* zinc-blende GaSb [F-43m]: PET-OMAD-S (machine-learned potential) mean linear thermal expansion coefficient at 300 K 6.458 10⁻⁶/K, mean Grüneisen parameter at 300 K 0.668, heat capacity at constant pressure at 300 K 47.86 J/(mol K), entropy at 298.15 K 78.82 J/(mol K) [measured: linear thermal expansion coefficient 6.9 10⁻⁶/K (zincblende, 300 K), Grüneisen parameter 0.75 (high-temperature value, thermal expansion), heat capacity 48.5 J/(mol K) (298.15 K), standard entropy 18.48 cal/(mol K) (298 K)]
* cubic NaI [Fm-3m]: PET-OMAD-S (machine-learned potential) mean linear thermal expansion coefficient at 300 K 43.95 10⁻⁶/K, mean Grüneisen parameter at 300 K 1.674, heat capacity at constant pressure at 300 K 52.24 J/(mol K), entropy at 298.15 K 99.06 J/(mol K) [measured: linear thermal expansion coefficient 48 10⁻⁶/K (NaCl type), Grüneisen parameter 1.747 (rock salt, single crystal, 298 K, thermodynamic), heat capacity 52.09 J/(mol K) (298 K), standard entropy 98.53 J/(mol K) (298 K)]
* carobbiite (KF): DFT (PBEsol) mean linear thermal expansion coefficient at 300 K 32.64 10⁻⁶/K, mean Grüneisen parameter at 300 K 1.585, heat capacity at constant pressure at 300 K 49.40 J/(mol K), entropy at 298.15 K 66.48 J/(mol K) [measured: linear thermal expansion coefficient 31.4 10⁻⁶/K (300 K), Grüneisen parameter 1.45 (298.15 K, thermodynamic), heat capacity 49.04 J/(mol K) (298 K), standard entropy 66.6 J/(mol K) (298 K)]
* cubic Sc3YSb4 [Pm-3m]: DFT (PBEsol) mean linear thermal expansion coefficient at 300 K 11.11 10⁻⁶/K, mean Grüneisen parameter at 300 K 1.490, heat capacity at constant pressure at 300 K 193.52 J/(mol K), entropy at 298.15 K 291.20 J/(mol K)
* CsCl-type RuSi [Pm-3m]: PET-OMAD-S (machine-learned potential) mean linear thermal expansion coefficient at 300 K 9.670 10⁻⁶/K, mean Grüneisen parameter at 300 K 2.418, heat capacity at constant pressure at 300 K 45.32 J/(mol K), entropy at 298.15 K 49.92 J/(mol K)
* rock-salt PbSe: DFT (PBEsol) mean linear thermal expansion coefficient at 300 K 19.46 10⁻⁶/K, mean Grüneisen parameter at 300 K 2.192, heat capacity at constant pressure at 300 K 51.02 J/(mol K), entropy at 298.15 K 101.44 J/(mol K) [measured: linear thermal expansion coefficient 19 10⁻⁶/K (rock-salt, 300 K), Grüneisen parameter 2 (powder, 298 K, thermodynamic), heat capacity 50.6 J/(mol K) (single crystal, 298.15 K, evaluated from fit to measured data), standard entropy 24.2 cal/(mol K) (298 K)]
* rock-salt PbTe [Fm-3m]: DFT (PBEsol) mean linear thermal expansion coefficient at 300 K 18.64 10⁻⁶/K, mean Grüneisen parameter at 300 K 2.075, heat capacity at constant pressure at 300 K 51.10 J/(mol K), entropy at 298.15 K 109.20 J/(mol K) [measured: linear thermal expansion coefficient 19.8 10⁻⁶/K (300 K), Grüneisen parameter 2 (approximate value), heat capacity 50.5 J/(mol K) (298 K), standard entropy 110 J/(mol K) (298.15 K, evaluated compilation)]
* cubic Sn6YLa [Fm-3m]: PET-OMAD-S (machine-learned potential) mean linear thermal expansion coefficient at 300 K 17.43 10⁻⁶/K, mean Grüneisen parameter at 300 K 1.918, heat capacity at constant pressure at 300 K 202.32 J/(mol K), entropy at 298.15 K 393.12 J/(mol K)
* antifluorite Na2Te: DFT (PBEsol) mean linear thermal expansion coefficient at 300 K 27.20 10⁻⁶/K, mean Grüneisen parameter at 300 K 1.306, heat capacity at constant pressure at 300 K 74.91 J/(mol K), entropy at 298.15 K 124.86 J/(mol K) [measured: heat capacity 77.3 J/(mol K) (C1 type, 298.15 K)]
* tetragonal InAlSb2 [P-4m2]: DFT (PBEsol) mean linear thermal expansion coefficient at 300 K 4.572 10⁻⁶/K, mean Grüneisen parameter at 300 K 0.539, heat capacity at constant pressure at 300 K 94.28 J/(mol K), entropy at 298.15 K 155.16 J/(mol K)
* cubic Ga4PN3 [P-43m]: PET-OMAD-S (machine-learned potential) mean linear thermal expansion coefficient at 300 K 5.811 10⁻⁶/K, mean Grüneisen parameter at 300 K 1.021, heat capacity at constant pressure at 300 K 156.40 J/(mol K), entropy at 298.15 K 157.84 J/(mol K)
* tetragonal Be2TeSe [P-4m2]: DFT (LDA) mean linear thermal expansion coefficient at 300 K 7.070 10⁻⁶/K, mean Grüneisen parameter at 300 K 0.880, heat capacity at constant pressure at 300 K 80.48 J/(mol K), entropy at 298.15 K 94.76 J/(mol K)
* face-centered cubic Al, pressure: 6 GPa: DFT (PBEsol) mean linear thermal expansion coefficient at 300 K 13.74 10⁻⁶/K, mean Grüneisen parameter at 300 K 1.837, heat capacity at constant pressure at 300 K 22.92 J/(mol K), entropy at 298.15 K 23.95 J/(mol K) [measured: Al (Fm-3m) at ambient pressure: Grüneisen parameter 2.17 (298 K, from thermal expansion data), heat capacity 24.35 J/(mol K) (298.15 K), standard entropy 28.33 J/(mol K) (298.15 K); Al (fcc, Fm-3m) at ambient pressure: linear thermal expansion coefficient 24 10⁻⁶/K]
* cubic Hg3BeS4 [P-43m]: DFT (PBEsol) mean linear thermal expansion coefficient at 300 K 5.347 10⁻⁶/K, mean Grüneisen parameter at 300 K 0.647, heat capacity at constant pressure at 300 K 179.68 J/(mol K), entropy at 298.15 K 290.56 J/(mol K), birefringence (extraordinary less ordinary index) 0.000
* cubic Sn4Ni4TiZr3 [P-43m]: PET-OMAD-S (machine-learned potential) mean linear thermal expansion coefficient at 300 K 9.085 10⁻⁶/K, mean Grüneisen parameter at 300 K 1.597, heat capacity at constant pressure at 300 K 284.3 J/(mol K), entropy at 298.15 K 373.9 J/(mol K)
* Hf2TiB6 [R-3m]: PET-OMAD-S (machine-learned potential) mean linear thermal expansion coefficient at 300 K 5.989 10⁻⁶/K, mean Grüneisen parameter at 300 K 1.442, heat capacity at constant pressure at 300 K 146.25 J/(mol K), entropy at 298.15 K 118.98 J/(mol K)